First-principles data

compound, symmetry, case, theory, remark, result, lab value
AgTi4S8, P2/m, -, r2SCAN+rVV10, -, computed band-gap energy 0.00 eV, -
RbMnCrSe2, P3m1, -, r²SCAN, -, "largest atom-resolved magnetic moment 4.04 μB; magnetic polarization J 0.00 T; lowest energy among non-FM spin configurations, referenced to FM -374 meV per magnetic atom", -
rutile titanium dioxide, P4_2/mnm, -, r²SCAN, -, density 4.25 g cm⁻³; decomposition energy ΔEd (compound minus competing phases) 14 meV atom⁻¹; cohesive energy per atom 6.77 eV atom⁻¹, "density 4.26 g/cm³ (rutile, white pigment), cohesive energy 6.6 eV per atom (rutile)"
RbZnAlP2, P3m1, -, r²SCAN, -, density 3.48 g cm⁻³; decomposition energy ΔEd (compound minus competing phases) -14 meV atom⁻¹; cohesive energy per atom 3.16 eV atom⁻¹, -
SiGe, P-6m2, -2.4% isotropic strain within the (10-10) plane, HSE, -, computed band-gap energy 0.64 eV, "Si0.5Ge0.5 (alloy, amorphous): optical gap 1.43 eV (film, hydrogenated a-Si,Ge:H, about 50 at.% Ge, magnetron sputtered, Tauc plot)"
silver perrhenate (AgReO4), P3_121, element: O, r²SCAN, -, mean screening shift of the O 1s core level 1.29 eV, -
MgPtI6, P-31m, -, HSE, -, computed minimum direct energy gap 1.77 eV, -
NbZrO4, P-4m2, "In substitutional on Nb (InNb), -2.4% (001) epitaxial strain, dopant fraction 1/4", r²SCAN, doubtful, DOS within ~0.4 eV of EF 0.293 states/eV per atom, -
SrCo2O3, Cmcm, -, r2SCAN+U, -, total magnetic moment per atom 0.00 μB per atom, -
CoAlH6, R-3, -, r²SCAN, -, density 2.80 g cm⁻³; cohesive energy per atom 2.72 eV atom⁻¹, -
NaCuSe, P4/nmm, -, HSEsol, -, atomic volume 18.4 Å3/atom, volume 19.11 Å³/atom (diffraction)
Pb8SeS7, -, sheet, r²SCAN, -, average nearest-neighbor distance ⟨dNN⟩ 2.676 Å; distance between the outermost atomic planes 2.897 Å; unit-cell parameter a 8.480 Å; average distance between Se and its 5 nearest neighbours 2.996 Å; average distance between S and its 5 nearest neighbours 2.930 Å, -
NdBiOSe2, P4/nmm, -, optB86b-vdW, -, density 7.15 g cm⁻³; decomposition energy ΔEd (compound minus competing phases) 29 meV atom⁻¹, -
"CdTe, doped with 10^17.2 cm⁻³ P, grown at 1000 °C with anion share 0.5", -, -, HSE (33% exact exchange) with PBEsol spin-orbit shift, -, acceptor energy level 0.0498 eV, -
cubic Na3Sb, Fm-3m, -, GGA-PBE, -, computed band-gap energy 0.39 eV, "Na3Sb (α, P63/mmc): band gap 1.1 eV"
RhSn, P2_13, -, r²SCAN, -, total magnetic moment per atom 0.00 μB per atom, -